{"compound": "GaAlP2", "space_group": "R3m", "method": "PBEsol", "lowest optical-branch frequency at the BZ center (negative for an imaginary mode) [cm⁻¹]": 89.85, "κl,avg (300 K) [W/mK]": 48.20, "κL (⊥ c, 300 K) [W/mK]": 52.32, "phonon thermal conductivity along the c-axis at room temperature [W/mK]": 39.95, "average κL at room temperature (isotopically pure) [W/mK]": 49.38}
{"compound": "pyrite-type platinum dibismuthide", "experimental value": "density 13.526 g/cm³ (pyrite, 298 K)", "method": "PBEsol", "crystal density [g/cm3]": 13.41, "total density of states (TDOS) at EF [per eV per atom]": 0.30}
{"compound": "CoRh", "space_group": "Pm-3m", "method": "r²SCAN", "crystal density [g/cm3]": 10.38, "cohesive energy of the solid [eV atom⁻¹]": 5.09, "total density of states (TDOS) at EF [per eV per atom]": 0.62}
{"compound": "zincblende indium phosphide", "space_group": "F-43m", "system": "-1.5% biaxial strain parallel to (001)", "experimental value": "unstrained InP (F-43m): band gap 1.34 eV (298 K)", "method": "GW (G₀W₀@LDA)", "calculated band gap Eg [eV]": 1.3}
{"compound": "lutetium oxyiodide", "space_group": "P4/nmm", "method": "DD-r²SCANH with spin-orbit coupling", "calculated band gap Eg [eV]": 4.8}
{"compound": "As2Se3", "space_group": "R-3m", "experimental value": "As2Se3 (amorphous): optical gap 1.76 eV (300 K, liquid quenched)", "method": "r²SCAN+rVV10", "calculated band gap Eg [eV]": 0.6}
{"compound": "CuCoF6", "space_group": "C2/m", "method": "r²SCAN+U", "energy gain of the FM state over the most stable alternative spin configuration [meV per magnetic atom]": -200}
{"compound": "aluminum vanadate", "space_group": "Pc", "method": "r²SCAN+rVV10", "crystal density [g/cm3]": 4.12, "energy relative to the most stable decomposition products [meV per atom]": 65, "cohesive energy of the solid [eV atom⁻¹]": 6.17}
{"compound": "double perovskite Ca2CrReO6", "method": "r²SCAN", "calculated band gap Eg [eV]": 0.0}
{"compound": "rocksalt rubidium iodide", "space_group": "Fm-3m", "system": "pressure: 1 GPa", "experimental value": "RbI (Fm-3m) at ambient pressure: shear modulus 5.03 GPa, Young's modulus 13 GPa (polycrystal, 298 K); RbI (cubic, Fm-3m) at ambient pressure: C11 25.56 GPa (single crystal, 300 K), C12 3.82 GPa (single crystal, 300 K)", "method": "PBEsol", "orientationally averaged effective hole mass (harmonic average) [m0]": 0.936, "shear modulus (VRH average) [GPa]": 5.93, "isotropic Young's modulus in the Voigt–Reuss–Hill (VRH) scheme [GPa]": 15.84, "elastic stiffness c11 [GPa]": 40.25, "elastic stiffness c12 [GPa]": 3.85}
{"compound": "rock-salt CaTe", "space_group": "Fm-3m", "experimental value": "optical gap 4.1 eV", "method": "LDA", "calculated band gap Eg [eV]": 1.2}
{"compound": "α-cesium chloride", "space_group": "Pm-3m", "system": "pressure: 4.5 GPa", "experimental value": "CsCl (Pm-3m): highest zone-centre phonon 101 cm⁻¹ (film, far-infrared transmission)", "method": "PBEsol", "remark": "without LO-TO splitting", "maximum zone-center phonon frequency (no LO-TO splitting) [cm⁻¹]": 144}
{"compound": "CASN", "space_group": "Cc", "system": "wavelength: 1064", "method": "at 1064 nm, r²SCAN carried to HSE06's gap by Miller's rule", "effective nonlinear optical coefficient at 1064 nm maximized over phase-matching directions [pm/V]": 0.00, "nonlinear optical figure of merit d²/n³ for phase matching at 1064 nm [pm²/V²]": 0.00, "powder d_eff (λ = 1064 nm) [pm/V]": 2.16, "largest nonlinear optical coefficient d at 1064 nm with all waves polarised in the same direction [pm/V]": 3.03}
{"compound": "LiNbCo2", "space_group": "I4/mmm", "method": "r²SCAN", "formation enthalpy [eV atom⁻¹]": 0.1}
{"compound": "Eu2O(O2)2", "space_group": "P-3m1", "method": "PBE", "max. atomic moment [μB]": 6.19, "magnetization [T]": 1.38, "absolute DOS spin polarization at EF [%]": 100, "energy gain of the FM state over the most stable alternative spin configuration [meV per magnetic atom]": 4}
{"compound": "ditantalum boride", "space_group": "I4/m", "system": "nonmagnetic calculation", "experimental value": "Ta2B (tetragonal, I4/mcm): density 15.21 g/cm³ (theoretical density)", "method": "PBE", "crystal density [g/cm3]": 15.02, "cohesive energy of the solid [eV atom⁻¹]": 8.05, "total density of states (TDOS) at EF [per eV per atom]": 0.49}
{"compound": "ordered Sr0.5Ca0.5TiO3", "space_group": "Pmn2_1", "method": "HSE06", "calculated band gap Eg [eV]": 3.8}
{"compound": "HfSe2S3", "space_group": "Cmcm", "method": "r²SCAN+rVV10", "average volume per atom [Å³/atom]": 23}
{"compound": "ZrTi2CuN", "space_group": "Cmcm", "method": "r²SCAN", "crystal density [g/cm3]": 6.20, "cohesive energy of the solid [eV atom⁻¹]": 5.67, "total density of states (TDOS) at EF [per eV per atom]": 0.607}
{"compound": "C dopant in Al14Ga18In4N36", "method": "VASP (PBE)", "energy level above the valence-band maximum (VBM) [eV]": 0.5481, "h⁺ capture barrier [eV]": 0.0372, "DLTS peak temperature Tm [K]": 233, "Eem [eV]": 2.55}
{"compound": "A-lanthanum oxide", "system": "neutral F_i center, 30-site supercell", "method": "r²SCAN", "total spin magnetic moment of the cell [μB]": 0.998, "maximum local spin moment [μB]": 0.105}
{"compound": "CuFeCl6", "space_group": "R3", "method": "r²SCAN+U", "crystal density [g/cm3]": 2.88, "energy relative to the most stable decomposition products [meV per atom]": 23}
{"compound": "hcp Sc", "space_group": "P63/mmc", "system": "at 4.5 GPa", "method": "PBE", "DOS within ~0.2 eV of EF [states/eV per atom]": 1.879, "average band velocity magnitude at EF [10⁵ m/s]": 2.422, "unscreened plasma energy averaged over polarisation directions [eV]": 4.064, "ab-plane unscreened plasma frequency [eV]": 3.308, "Drude plasma energy ħω_p along the c axis [eV]": 5.259, "(ρλ)_avg over directions [10⁻¹⁶ Ω m²]": 8.458}
{"compound": "dibarium nitride", "space_group": "R-3m", "system": "+3% biaxial strain parallel to (0001)", "method": "PBEsol", "basal-plane ρλ [10⁻¹⁶ Ω m²]": 24.87, "ρλ product along [001] [10⁻¹⁶ Ω m²]": 87.71, "average of the two in-plane principal stresses (tension taken as positive) [GPa]": 1.776}
{"compound": "BaSrBiScO6", "space_group": "F-43m", "method": "r²SCAN", "crystal density [g/cm3]": 6.64, "cohesive energy of the solid [eV atom⁻¹]": 5.37}
{"compound": "Be", "space_group": "P63/mmc", "method": "CHGNet 0.3.0 (machine-learned potential)", "lowest optical-branch frequency at the BZ center (negative for an imaginary mode) [cm⁻¹]": 225.0}
{"compound": "K3Nb3O6(BO3)2", "space_group": "P31m", "method": "HSE06", "calculated minimum direct energy gap [eV]": 3.96}
{"compound": "CuNbBr6", "space_group": "P1", "method": "r²SCAN+D4", "energy relative to the most stable decomposition products [meV per atom]": 1}
{"compound": "ilmenite-type MgGeO3", "space_group": "R-3", "system": "at 8 GPa", "experimental value": "MgGeO3 (R-3) at ambient pressure: highest zone-centre phonon 719 cm⁻¹ (powder, 293 K, Raman spectroscopy)", "method": "PET-OMAD-S (machine-learned potential)", "remark": "without LO-TO splitting", "maximum zone-center phonon frequency (no LO-TO splitting) [cm⁻¹]": 725}
{"compound": "AuTlPb", "space_group": "F-43m", "method": "PBEsol", "crystal density [g/cm3]": 12.58, "total density of states (TDOS) at EF [per eV per atom]": 0.42}
{"compound": "KCaMoS3", "space_group": "C2/m", "method": "r²SCAN", "formation enthalpy [eV atom⁻¹]": -1.4}
{"compound": "Mg2Rh", "space_group": "I4/mmm", "method": "r²SCAN", "average volume per atom [Å³/atom]": 17}